monoclinic GaAl2AsSb2 (Cm, #8) by DFT (PBEsol) -> electron band mass 0.18 m_e
rhombohedral LiTl9Mn3F24 (R3m, #160) by r²SCAN+U -> crystal density 6.58 g/cm^3, E_compound − E_competing phases 60 meV atom⁻¹
hcp Re, -1.5% equibiaxial strain in (10-10) by EAM (force field) (remark: without LO-TO splitting) -> ω_max(Γ) 257 cm^-1
L12 La3In (Pm-3m) by linear response in PBEsol -> electron-phonon coupling strength 1.90 [observed: electron–phonon coupling constant = 1.13 (single crystal, by McMillan's formula, McMillan equation)]